Q: What does r²SCAN give for BaCuF6 in R-3m?
A: The average volume of barium atoms by Bader partitioning is 24.8 Å3, the average volume of copper atoms by Bader partitioning is 6.2 Å3 and the average volume of fluorine atoms by Bader partitioning is 13.2 Å3.

Q: What does r²SCAN give for MnIr4 in I4/m (remark: not the ground state)?
A: The S-wave velocity of the polycrystalline material is 3.063 km s⁻¹ and the θ_D from the mean sound velocity is 419.2 K.

Task: estimate the r²SCAN result for K2SnCl4·H2O in Pnma.
Answer: CBM effective mass 1.30 m_e

Q: What does r²SCAN give for Sc2CSb in R-3m?
A: The bulk modulus B_0 is 105 GPa.

Task: estimate the r²SCAN result for Cu2ZnInS4 in I-42m.
Answer: In 5p PDOS per atom integrated over occupied states 1.6, S 3p PDOS per atom integrated over occupied states 4.9 and centroid of the occupied S 3p PDOS (E_F = 0) -3.41 eV

Q: What does r2SCAN with HSE06 band edges give for fluorine at the selenium position in GaPSeS3 in P1 (in the growth that favours it most)?
A: The formation energy in the +1 charge state with the Fermi level at the valence band maximum is -0.30 eV, the formation energy in the 0 charge state with the Fermi level at the valence band maximum is 1.38 eV and the formation energy in the -1 charge state with the Fermi level at the valence band maximum is 2.84 eV.

Task: estimate the r²SCAN result for Ta2Fe6B in I4/mmm.
Answer: V_zz(Ta) -0.76 ×10²¹ V/m², EFG asymmetry parameter η at the Ta site 0.00, Ta quadrupolar coupling magnitude 58.1 MHz, highest nuclear quadrupole resonance frequency of tantalum 12.5 MHz, V_zz(B) 0.15 ×10²¹ V/m² and EFG asymmetry parameter η at the B site 0.00

Q: What does r²SCAN give for Ca2CuGa3Ge4 in P-4m2?
A: The volume per atom is 19.9 Å^3/atom.

Task: estimate the SOGGA result for TiPd3 in Pmmn (remark: doubtful: the average over energy may be far from the value at the Fermi level itself, and can even change the other way).
Answer: mean density of states in a window of roughly ±0.2 eV centred on E_F 0.485 states/eV per atom

Q: What does r2SCAN+rVV10 give for AlSnSe in R-3m?
A: The N(E_F) including spin-orbit coupling is 0.20 per eV per atom.

Q: What does r²SCAN give for Ta3Mn3C in I41md?
A: The saturation magnetisation μ_0M_s is 0.27 T and the electron spin polarisation at ε_F is 8 %.

Q: What does r²SCAN give for η-AuSn4 in Ccce?
A: The α_a (300 K) is 27.0 ppm/K, the axial thermal expansivity (1/b)(db/dT) at 300 K is 11.4 ppm/K and the α_c(300 K) is 21.0 ppm/K.
Experiment gives AuSn4 (Ccce) a linear thermal expansion coefficient of 19.7 10⁻⁶/K (298 K, Bond X-ray diffractometry) and a linear thermal expansion coefficient of 22.92 10⁻⁶/K (along c, 298 K, Bond X-ray diffractometry).

Task: estimate the r²SCAN result for AsPO5 in P212121 (at 600 K).
Answer: median MFP of heat-carrying phonons 14 nm, median phonon group velocity (heat-carrying modes) 4.0 km s⁻¹ and median phonon scattering time for heat-carrying modes 4.0 ps

Task: estimate the AM05 result for Ba2AlVO6 in Fm-3m.
Answer: calculated smallest direct gap 1.466 eV

Task: estimate the r²SCAN result for K2LaAcO4 in P2/m.
Answer: modulus of rigidity 35.5 GPa, E 90.4 GPa, Poisson's ratio 0.27, mass density 5.44 g cm⁻³, incompressibility K 62.3 GPa and elastic anisotropy index Aᵁ 0.89

Task: estimate the PBEsol result for LaAuS3 in P21/m (remark: doubtful).
Answer: static k value 14.1

Task: estimate the r²SCAN result for La6TcO12 in R-3.
Answer: heat of formation -3.28 eV per atom

Task: estimate the r2SCAN+rVV10 result for the Mo(111) (Im-3m)/Pt2Si3(0001) (P63/mmc) interface.
Answer: work per unit area to separate the interface into two free surfaces 4.23 J m-2, closest atomic contact across the interface 2.45 Å and Φ(Mo) − Φ(Pt2Si3) -0.412 eV

Task: estimate the r²SCAN result for amorphous Co63Ti14Ta12Fe11 (remark: a learned potential made the glass; some cells are partly ordered).
Answer: ρ 9.53 g cm⁻³

Q: What does r²SCAN give for MgTi2Ni2 in P4/mbm?
A: The reflectance at a wavelength of 450 nm is 53 %, the reflectance at a wavelength of 550 nm is 57 %, the reflectance at a wavelength of 633 nm is 55 % and the reflectance at a wavelength of 650 nm is 54 %.

Q: What does HSE06 give for a native potassium interstitial in KNaTe in Pnma?
A: The E(+1/0) - E_VBM is 2.84 eV and the E_CBM - E(+1/0) is 0.06 eV.

Task: estimate the r2SCAN+rVV10 result for La2N in R-3m.
Answer: L* value 72, CIELAB a* 6, yellowness (b*) 23 and C* 23

Task: estimate the r²SCAN result for byströmite (MgSb2O6) (at 600 K).
Answer: frequency at 50% cumulative lattice thermal conductivity 87 cm⁻¹ and frequency at 90% cumulative lattice thermal conductivity 228 cm⁻¹

Task: estimate the r2SCAN+rVV10 and r2SCAN result for BaAg2GeSeS3 in P1 (remark: signs depend on the cell's orientation).
Answer: piezoelectric polarisation per unit strain, e21 0.05 C/m², piezoelectric polarisation per unit strain, e22 -0.13 C/m², piezoelectric polarisation per unit strain, e23 -0.03 C/m², piezoelectric polarisation per unit strain, e24 0.06 C/m², piezoelectric polarisation per unit strain, e25 0.03 C/m² and piezoelectric polarisation per unit strain, e26 0.04 C/m²

Task: estimate the rVV10 result for ZrS2 in R-3m (+1% biaxial strain in the (0001) plane) (remark: without LO-TO splitting).
Answer: ω_max(Γ) 324 cm⁻¹
As measured, unstrained ZrS2 (P-3m1) has a highest zone-centre phonon of 335 cm⁻¹ (Raman at room temperature).

Q: What does r2SCAN+rVV10 give for the CaSnO3(01-12) (R-3)/InGaAs2(112) (P-4m2) [zincblende (110)] interface?
A: The work per unit area to separate the interface into two free surfaces is 0.748 J m-2, the closest atomic contact across the interface is 1.92 Å and the interface dipole potential step ΔV is -0.992 eV.

Q: What does r²SCAN give for Al2MoO6 in Pbcn?
A: The net spin moment is 0.00 μB per atom.

Q: What does r²SCAN give for Sr6CaHf(BO3)6 in R-3?
A: The α_V/3 at 300 K is 15.9 ppm/K, the direction-averaged linear thermal expansivity at 300 K from a full quasi-harmonic calculation is 18.1 ppm/K, the thermodynamic Gruneisen parameter (300 K) is 1.36, the thermal pressure slope α_V·K_T at 300 K is 3.0 MPa/K, the zero-point volume expansion is 0.92 % of volume and the V(300 K) is 12.95 Å^3/atom.

Q: What does r²SCAN give for Pd5Cu in Cmmm (+0.75% biaxial strain in the (001) plane)?
A: The distance from copper to the furthest atom in its first coordination sphere is 2.726 Å and the strain perpendicular to the (001) plane is -1.094 %.

Q: What does r2SCAN+rVV10 give for the (10-1) surface of BaAg2SnSe2S2 in C2 (ending in SeS over Ag)?
A: The direction-averaged surface stress (tensile positive) is 1.3 N/m.

Task: estimate the HSE06 result for a hydrogen interstitial in Na3AsS3 in P213.
Answer: E(+1/0) - E_VBM 1.78 eV, E_CBM - E(+1/0) 1.65 eV, E(0/−1) - E_VBM 1.98 eV and E_CBM - E(0/−1) 1.45 eV

Task: estimate the r²SCAN result for Sr2ZnMnO2S2 in P3m1.
Answer: elastic tensor component C11 114 GPa, elastic tensor component C12 52.5 GPa, elastic tensor component C13 48.1 GPa, elastic tensor component C33 90.4 GPa, elastic tensor component C44 35.8 GPa and elastic tensor component C14 -0.5 GPa